Calculated properties

compound  space group  system  functional  remark  result  experiment
orthorhombic gadolinium(III) telluride  Pnma, orthorhombic  -  r2SCAN+rVV10  -  bulk modulus 56 GPa  -
orthorhombic ZrPdSb  Pnma, orthorhombic  -  r²SCAN  -  shear modulus of elasticity 34.2 GPa; Young's modulus 94.9 GPa; Poisson's ratio ν 0.39; crystal density 8.97 g cm⁻³; modulus of hydrostatic compression 138 GPa; universal anisotropic index 0.92  -
orthorhombic Ta$_2$NbRh$_3$  Pmma, orthorhombic  -  r²SCAN  -  imaginary part of the interband dielectric function at 0.5 eV 118; imaginary part of the interband dielectric function at 0.75 eV 88; imaginary part of the interband dielectric function at 1 eV 50; imaginary part of the interband dielectric function at 1.25 eV 30; imaginary part of the interband dielectric function at 1.5 eV 29; imaginary part of the interband dielectric function at 2 eV 25  -
orthorhombic ThSeF$_2$  Pmmn, orthorhombic  -  MS0  -  ΔH$_f$ -3.25 eV/atom  -
β-Si3N4  P63/m  C on Si's site next to P on Si's site  r²SCAN  -  binding energy of the complex for (C$_{Si}$-P$_{Si}$)[+] from C$_{Si}$[0] + P$_{Si}$[+] (isolated defects minus complex) 0.43 eV; binding energy of the complex for (C$_{Si}$-P$_{Si}$)[0] from C$_{Si}$[−] + P$_{Si}$[+] (isolated defects minus complex) 1.58 eV; binding energy of the complex for (C$_{Si}$-P$_{Si}$)[−] from C$_{Si}$[0] + P$_{Si}$[−] (isolated defects minus complex) 1.46 eV; binding energy of the complex for (C$_{Si}$-P$_{Si}$)[3−] from C$_{Si}$[2−] + P$_{Si}$[−] (isolated defects minus complex) 0.88 eV  -
monoclinic RbAg$_3$Se$_2$  C2/m, monoclinic  -  r²SCAN  -  E_above_hull 0.0 meV atom⁻¹; cohesive energy per atom 2.92 eV/atom; crystal density 6.24 g cm⁻³  -
SrCrN3  P21/m  -  r2SCAN+SOC  -  anisotropy constant K 0.037 MJ/m³; magnetocrystalline anisotropy energy 0.016 meV per magnetic atom; spin contribution to the magnetization 0.17 T  -
Mg(0001) [P6$_3$/mmc]/RbCaF$_3$(100) [Pm$\bar{3}$m], lattice match 2  -  -  r2SCAN+rVV10  -  d$_{min}$ (film–substrate) 2.03 Å; interface dipole potential step ΔV 2.19 eV  -
rhombohedral In$_5$PAsSb$_3$  R3m, rhombohedral  -  GGA-PBEsol  -  lowest zone-center optical phonon frequency (negative if imaginary) 25.72 cm⁻¹  -
Mg3Zr13  Amm2  -  r²SCAN  -  C$_{11}$ 135 GPa; C$_{12}$ 47.5 GPa; C$_{13}$ 54.4 GPa; C$_{22}$ 146 GPa; C$_{23}$ 52.6 GPa; C$_{33}$ 133 GPa  -
rhombohedral La$_3$Ir$_8$In  R3m, rhombohedral  substitutional Sn on the In site (Sn$_{In}$), substituted fraction x = 1/4  HSE  -  ΔE$_{sub}$ 0.02 eV  -
tetragonal CrMoIr$_8$  P4/m, tetragonal  -  GGA-PBEsol  -  lowest zone-center optical phonon frequency (negative if imaginary) 78.47 cm⁻¹  -
tetragonal Y$_4$ZnGa$_3$  P4/mmm, tetragonal  -  r²SCAN  -  Drude plasma frequency 3.47 eV; root-mean-square Fermi velocity 4.72 ×10⁵ m/s; bulk resistivity × electron mean free path 21.6 ×10⁻¹⁶ Ω m²; minimum plasma frequency 3.40 eV; largest principal plasma frequency 3.60 eV; resistivity × MFP along the best axis 20.6 ×10⁻¹⁶ Ω m²  -
rhombohedral Mg$_6$Zn$_7$InTe$_7$Se$_7$  R3, rhombohedral  (0001)-oriented surface  r²SCAN  may be polar  surface energy γ 0.54 J m-2  -
luzonite Ga3AlAs4  P-43m  Mg on Ga's site, in the growth that favours it most  r2SCAN with HSE06 band edges  -  formation energy E$_f$ of the defect with charge 0 for a Fermi level at the top of the valence band 1.12 eV; formation energy E$_f$ of the defect with charge -1 for a Fermi level at the top of the valence band 1.16 eV  -
hexagonal IrAl$_3$  P6$_3$/mmc, hexagonal  CB electrons  r2SCAN+SOC  The undoped crystal's own electrons and holes change the coefficient by 10 μV/K or more up to 10²¹ per cm³ at 300 K, up to 10²¹ at 600 K and up to 10²¹ at 900 K, and the second set's often at heavier doping and lower temperature too. Those values hang on the overlap, and on giving electrons and holes the same relaxation time. HSE06 gives these bands no gap  thermoelectric power (TEP) at 300 K with doping of 1e+18 per cubic centimetre -4 uV/K; thermoelectric power (TEP) at 300 K with doping of 1e+19 per cubic centimetre -4 uV/K; thermoelectric power (TEP) at 300 K with doping of 1e+20 per cubic centimetre -4 uV/K; thermoelectric power (TEP) at 300 K with doping of 1e+21 per cubic centimetre -3 uV/K  -
delta-GaSe  P63mc  -  r2SCAN+rVV10  -  calculated energy band gap 1.44 eV  GaSe (P63mc): band gap = 2.3 eV (film, 3 layers, 77 K, scanning tunnelling spectroscopy)
tetragonal PaSn$_4$  P4/mmm, tetragonal  -  r²SCAN  -  ΔH$_f$ -0.18 eV/atom  -
tetragonal VPd$_6$Ga  P4/mmm, tetragonal  -  r²SCAN  -  magnitude of the Ga quadrupole coupling constant 2.18 MHz; Ga NQR frequency ν$_{NQR}$ (highest line) 1.09 MHz  -
orthorhombic WNi$_5$Pt$_6$  Immm, orthorhombic  -  r²SCAN  -  total spin mag. moment incl. SO coupling 1.97 μB per formula unit  -
cubic Rb$_2$MnCl$_6$  Fm$\bar{3}$m, cubic  -  r2SCAN+U+rVV10 and HSE06  -  strongest infrared line wavenumber 349 cm⁻¹; integrated intensity of the strongest infrared absorption band 665 km/mol; total infrared intensity 837 km/mol; ω$_{LO}$,max 369 cm⁻¹  -
ThNi$_2$(10$\bar{1}$1) [P6/mmm]/LiTaO$_3$(11$\bar{2}$0) [R3c]  -  -  r2SCAN+rVV10  this method failed a lab check: work of separation  work of separation (WoS) 1.77 J m-2  -
BaZn2O3  Immm  -  r²SCAN  -  shear modulus of elasticity 55.7 GPa; Young's modulus 146 GPa; Poisson's ratio ν 0.31; crystal density 6.59 g cm⁻³; modulus of hydrostatic compression 128 GPa; universal anisotropic index 0.61  -
orthorhombic PbSi$_4$C$_5$  Imm2, orthorhombic  -  GGA-PBEsol  doubtful  m$_e$* 0.30 m_e  -
KCl(001) (rock salt structure) with a Ga(010) overlayer  -  -  r2SCAN+rVV10 with HSE06 band edges  -  Schottky barrier to the conduction band 3.73 eV  -
ScZrMnCo3  R3m  -  r2SCAN+SOC  -  orbital moment of Co for a-axis magnetisation 0.072 μ_B  -
orthorhombic LaMoO$_3$  Pnma, orthorhombic  -  r2SCAN+U  -  net magnetic moment μ 0.00 Bohr magnetons per atom  -
P4/nmm ZrSiS(001) on P4/mmm FePt(100)  -  -  r2SCAN+rVV10  -  work of separation (WoS) 2.09 J m-2; d$_{min}$ (film–substrate) 2.31 Å; contact potential difference 0.109 eV  -
AgAlTe$_2$(110) [I$\bar{4}$2d] on top of ZnSnSb$_2$(110) [I$\bar{4}$2d]  -  -  HSE  not checked against measurements  valence-band edge of AgAlTe$_2$ above that of ZnSnSb$_2$ -0.89 eV; conduction-band edge of AgAlTe$_2$ above that of ZnSnSb$_2$ 0.71 eV  -
triclinic Li$_5$Fe$_7$O$_3$F$_{13}$  P1, triclinic  -  r2SCAN+U  -  shear modulus of elasticity 25 GPa; Young's modulus 67 GPa  -
SnO(001) [P4/nmm] on top of AlP(110) [F$\bar{4}$3m], lattice match 2  -  -  r2SCAN+rVV10 with HSE06 band edges  -  valence-band edge of SnO above that of AlP 1.05 eV; conduction-band edge of SnO above that of AlP -0.977 eV  -
orthorhombic Ca$_2$LaCu$_2$GaO$_7$  Ima2, orthorhombic  -  r2SCAN+U  -  n(La 5d) per atom summed over filled states 1.2; barycentre of the filled part of the La 5d band referenced to the valence band edge E$_v$ -3.08 eV; n(La 4f) per atom summed over filled states 0.3; barycentre of the filled part of the La 4f band referenced to the valence band edge E$_v$ -1.85 eV; n(Cu 3d) per atom summed over filled states 9.2; barycentre of the filled part of the Cu 3d band referenced to the valence band edge E$_v$ -3.65 eV  -